Computed values

Task: estimate the DFT (r2SCAN) result for Mo2NiPt (Pmm2) (3 + 3 superlattice).
Answer: volume 14.1 Å^3/atom

Task: estimate the DFT-PBEsol result for FeSbSe(010) surface (P21/c) (9.0 Å slab).
Answer: E_vac − EF 4.70 eV

When Mg3(BO3)F3 (phase not stated) is measured, the refractive index is 1.4858 (at 589 nm, least principal value).
Q: What does hybrid DFT (HSE06) give for fluoborite (Mg3(BO3)F3)?
A: The clamped-ion dielectric permittivity ε(∞) is 2.23, the index of refraction is 1.49, the optical anisotropy Δn is 0.022, the below-bandgap Fresnel reflectance is 0.039 and the clamped-ion polarisability is 7.22 Å³ per formula unit.

Q: What does r2SCAN with HSE06 band edges give for a sodium vacancy in Na8GeAs4 (Fd-3m) (Wyckoff 16c, x = 0, y = 0, z = 0, in the chemical potential limit that most favors the defect) (remark: further charges may be stable)?
A: The defect formation energy of the +3 charge state for EF at the valence band edge is 0.58 eV, the defect formation energy of the +1 charge state for EF at the valence band edge is 0.87 eV, the defect formation energy of the 0 charge state for EF at the valence band edge is 0.86 eV and the defect formation energy of the -1 charge state for EF at the valence band edge is 1.24 eV.

Task: estimate the r2SCAN with HSE06 band edges result for a bismuth substitutional on zinc in indium gallium zinc oxide (R3m) (in the growth regime where the defect forms most readily) (remark: further charges may be stable).
Answer: ΔHf (EF = E_VBM + Eg/2) 0.09 eV

Task: estimate the a hybrid's calculation of manganese's light (HSE06 ΔSCF on r2SCAN+U's structure, scaled to measurement) result for Zn4O(AsO4)2 (P21/c).
Answer: Mn²⁺ emission energy 1.659 eV

Q: What does r2SCAN with HSE06 band edges give for a magnesium-on-silicon antisite defect in orthorhombic magnesium silicon nitride (Pna21)?
A: The (-/2-) level relative to the valence band maximum is 2.11 eV and the (-/2-) level's depth below the conduction band minimum is 3.42 eV.

Task: estimate the DFT (r2SCAN) result for TaNiP(001) surface (Pnma) (top layer Ni, then P).
Answer: scalar surface stress ½ Tr f (positive if tensile) 3.0 N/m

Q: What does PBEsol + SOC give for NiPtCuGa (Pmmm)?
A: The electron–phonon mass-enhancement parameter λ is 0.15, the share of the total EPC constant due to the three lowest-frequency phonon branches is 45 %, the Tc is 0.00 K, the anisotropic Tc is 0.00 K, the phonon-enhanced Sommerfeld coefficient is 3.1 mJ/(K² mol of formula units) and the electronic density of states N(EF) for both spin directions is 0.28 per eV per atom.

Q: What does PET-OMAD-S (machine-learned potential) give for NbAl7 (P2/m)?
A: The minimum optical phonon frequency ω_min at the Γ point (imaginary modes negative) is 95.37 cm-1.

Q: What does DFT (r2SCAN) give for Y3NbO7 (P-1)?
A: The elastic constant C44 is 81.4 GPa, the elastic constant C55 is 92.4 GPa, the elastic constant C66 is 90.8 GPa, the elastic constant C14 is 5.3 GPa, the elastic constant C15 is -4.3 GPa and the elastic constant C16 is 1.8 GPa.

Task: estimate the r2SCAN+rVV10 result for Sr2GaBiSb (Pmmn).
Answer: average Bader volume of Sr 21.6 Å³, average Bader volume of Ga 25.2 Å³, average Bader volume of Bi 46.7 Å³ and average Bader volume of Sb 52.4 Å³

Q: What does DFT (r2SCAN) give for Zr2PdGe2 (C2/m)?
A: The occupation n_4p per Ge atom is 3.0 and the centroid of the occupied Ge 4p PDOS (EF = 0) is -3.57 eV.

In experiments on NbS2 (phase not stated), the formation enthalpy is -356 kJ/mol (298.15 K).
Task: estimate the vdW-DF-cx result for 1T-niobium disulfide.
Answer: ΔEf -1.11 eV per atom

Q: What does HSE06 + SOC give for p-type transport in C4H7InO5 (Cmcm)?
A: The S at carrier concentration 1e+18 cm⁻³ and T = 300 K is 620 μV/K, the S at carrier concentration 1e+19 cm⁻³ and T = 300 K is 422 μV/K, the S at carrier concentration 1e+20 cm⁻³ and T = 300 K is 230 μV/K and the S at carrier concentration 1e+21 cm⁻³ and T = 300 K is 75 μV/K.

Q: What does DFT (r2SCAN) give for Nb2PdAl3 (P63/mmc)?
A: The shear modulus of elasticity is 108 GPa, the elastic modulus (E) is 267 GPa, the Poisson's ratio ν is 0.24, the ρ is 6.62 g cm⁻³, the bulk modulus B is 168 GPa and the universal elastic anisotropy index is 0.02.